TiGe2OF6 (C2)
functional: rev-vdW-DF2
density: 3.36 g/cc
formation energy with respect to competing phases: 82 meV atom⁻¹

lutetium monotelluride (P-6m2)
functional: r2SCAN
maximum magnetic moment on an individual atom: 0.29 μB
Js: 0.17 T
absolute spin polarisation at the Fermi level: 32 %
energetic preference for ferromagnetism over the lowest-lying alternative ordering: 11.9 meV per magnetic atom

YbClF (P4/nmm)
functional: r2SCAN
density: 7.34 g/cc
formation energy with respect to competing phases: -45 meV atom⁻¹
cohesive energy per atom: 4.78 eV/atom

sodium nickel oxide (P2/c)
functional: r2SCAN
maximum magnetic moment on an individual atom: 1.61 μB
Js: 0.00 T
energetic preference for ferromagnetism over the lowest-lying alternative ordering: -4 meV per magnetic atom
measured: NaNiO2 (monoclinic Jahn-Teller distorted layered structure, C2/m): ordered moment 1 μB (powder, for Ni, neutron diffraction)